TiNi4 (I4/m); SevenNet-l3i5 (machine-learned potential); ΔEf -0.4 eV atom⁻¹
Ca3Ti3Cu4 (Amm2); r²SCAN; ΔEf 0.0 eV atom⁻¹
Ag1 Cu1 F8 Sr2 (#2); r2SCAN+U; ΔEf -2.9 eV atom⁻¹
Ca1 Ge1 Mg1 N4 Si1 (#82), 1/1 SL; RPA@r2SCAN; ΔEf -1.0 eV atom⁻¹
Au2 Os1 Ru3 Sc6 (#107); PBEsol; ΔEf -0.7 eV atom⁻¹
Nb4 Ta4 W1 (#139); r²SCAN; ΔEf 0.0 eV atom⁻¹
CdHg2Zn2Se5 (R3m); r2SCAN+D3(BJ); ΔEf -0.5 eV atom⁻¹
Hf1 N2 Ti1 (#166); r²SCAN; ΔEf -1.9 eV atom⁻¹
Al6 Ca4 O16 S1 (#82); r²SCAN; ΔEf -3.1 eV atom⁻¹; vs lab value: Al6 Ca4 O16 S1 (mainly orthorhombic ye'elimite with minor cubic polymorph, Pcc2): formation enthalpy -8524 kJ/mol (powder, 298.15 K)
FePtNi (Amm2); r²SCAN (remark: doubtful: it includes the strain energy of another functional's geometry); ΔEf -0.2 eV atom⁻¹
Co1 Fe4 Mn1 Pt2 (#187), 1/1 SL; optB88-vdW (remark: doubtful); ΔEf 0.1 eV atom⁻¹
Ga3Al5N7Sb (P3m1); PET-MAD-S 1.6 (machine-learned potential); ΔEf -1.0 eV atom⁻¹